compound & space group & method & result & measured \\
\hline
BiSb7Te12 & C2/m, #12 & r2SCAN+rVV10 & C_v(50 K) 304 J/(mol K); C_v(100 K) 432 J/(mol K); C_v(200 K) 480 J/(mol K); C_v(298 K) 490 J/(mol K); C_v(600 K) 496 J/(mol K); C_v(1000 K) 498 J/(mol K) & - \\
ordered Hf0.75Ti0.25O2 & P-1, #2 & r2SCAN meta-GGA & C_v(50 K) 7.5 J/(mol K); C_v(100 K) 21.3 J/(mol K); C_v(200 K) 43.5 J/(mol K); C_v(298 K) 55.8 J/(mol K); C_v(600 K) 69.0 J/(mol K); C_v(1000 K) 72.6 J/(mol K) & - \\
NiAs-type CrSe & - & r2SCAN meta-GGA & C_v(50 K) 16.6 J/(mol K); C_v(100 K) 35.2 J/(mol K); C_v(200 K) 45.4 J/(mol K); C_v(298 K) 47.8 J/(mol K); C_v(600 K) 49.4 J/(mol K); C_v(1000 K) 49.6 J/(mol K) & - \\
potassium copper oxide (K3Cu2O4) & Cmcm, #63 & r2SCAN meta-GGA & C_v(50 K) 45.0 J/(mol K); C_v(100 K) 103.5 J/(mol K); C_v(200 K) 162.0 J/(mol K); C_v(298 K) 188.1 J/(mol K); C_v(600 K) 214.2 J/(mol K); C_v(1000 K) 220.5 J/(mol K) & - \\
1T-TaSe2 & P-3m1, #164 & r2SCAN+rVV10 & C_v(50 K) 23.1 J/(mol K); C_v(100 K) 49.5 J/(mol K); C_v(200 K) 66.6 J/(mol K); C_v(298 K) 71.1 J/(mol K) & - \\
P2TeO7 & P-1, #2 & r2SCAN+rVV10 & C_v(50 K) 27 J/(mol K); C_v(100 K) 67 J/(mol K); C_v(200 K) 124 J/(mol K); C_v(298 K) 160 J/(mol K); C_v(600 K) 214 J/(mol K); C_v(1000 K) 235 J/(mol K) & - \\
Li4(BH4)(NH2)3 & I213, #199 & r2SCAN meta-GGA & C_v(50 K) 22 J/(mol K); C_v(100 K) 77 J/(mol K); C_v(200 K) 176 J/(mol K); C_v(298 K) 232 J/(mol K); C_v(600 K) 311 J/(mol K); C_v(1000 K) 362 J/(mol K) & - \\
vanadium telluride (VTe2) & C2/m, #12 & r2SCAN+rVV10 & C_v(50 K) 31.2 J/(mol K); C_v(100 K) 55.2 J/(mol K); C_v(200 K) 68.7 J/(mol K); C_v(298 K) 72.0 J/(mol K); C_v(600 K) 74.1 J/(mol K); C_v(1000 K) 74.7 J/(mol K) & heat capacity = 74.37 J/(mol K) (298.15 K, calorimetry) \\
MgCd2S3 & Imm2 & r2SCAN meta-GGA & C_v(50 K) 43.2 J/(mol K); C_v(100 K) 81.6 J/(mol K); C_v(200 K) 123.0 J/(mol K); C_v(298 K) 136.2 J/(mol K); C_v(600 K) 145.8 J/(mol K); C_v(1000 K) 148.2 J/(mol K) & - \\
indium fluoride (In2F3) & C2/m, #12 & r2SCAN meta-GGA & C_v(50 K) 40.5 J/(mol K); C_v(100 K) 75.0 J/(mol K); C_v(200 K) 105.0 J/(mol K); C_v(298 K) 115.0 J/(mol K); C_v(600 K) 122.0 J/(mol K); C_v(1000 K) 123.5 J/(mol K) & - \\
DyCr4Al8 intermetallic & I4/mmm, #139 & r2SCAN meta-GGA & C_v(50 K) 40 J/(mol K); C_v(100 K) 144 J/(mol K); C_v(200 K) 254 J/(mol K); C_v(298 K) 289 J/(mol K); C_v(600 K) 315 J/(mol K); C_v(1000 K) 321 J/(mol K) & - \\
MgPTe3 & C2/m & r2SCAN+rVV10 & C_v(50 K) 51.5 J/(mol K); C_v(100 K) 83.0 J/(mol K); C_v(200 K) 108.0 J/(mol K); C_v(298 K) 116.0 J/(mol K); C_v(600 K) 122.5 J/(mol K); C_v(1000 K) 124.0 J/(mol K) & - \\
Bi12GeO20 & I23 & r2SCAN meta-GGA & C_v(50 K) 214 J/(mol K); C_v(100 K) 389 J/(mol K); C_v(200 K) 591 J/(mol K); C_v(298 K) 686 J/(mol K); C_v(600 K) 782 J/(mol K); C_v(1000 K) 808 J/(mol K) & - \\
YCrO4F & C2/m, #12 & r2SCAN meta-GGA & C_v(50 K) 27.3 J/(mol K); C_v(100 K) 63.7 J/(mol K); C_v(200 K) 108.5 J/(mol K); C_v(298 K) 130.2 J/(mol K); C_v(600 K) 158.2 J/(mol K); C_v(1000 K) 168.0 J/(mol K) & - \\
K3Zn(NO3)Cl4 & Pnma, #62 & r2SCAN meta-GGA & C_v(50 K) 113 J/(mol K); C_v(100 K) 187 J/(mol K); C_v(200 K) 232 J/(mol K); C_v(298 K) 251 J/(mol K); C_v(600 K) 277 J/(mol K); C_v(1000 K) 290 J/(mol K) & - \\
Na3Ba2B6O12F & P63/m, #176 & r2SCAN meta-GGA & C_v(50 K) 84 J/(mol K); C_v(100 K) 194 J/(mol K); C_v(200 K) 314 J/(mol K); C_v(298 K) 386 J/(mol K); C_v(600 K) 502 J/(mol K); C_v(1000 K) 557 J/(mol K) & - \\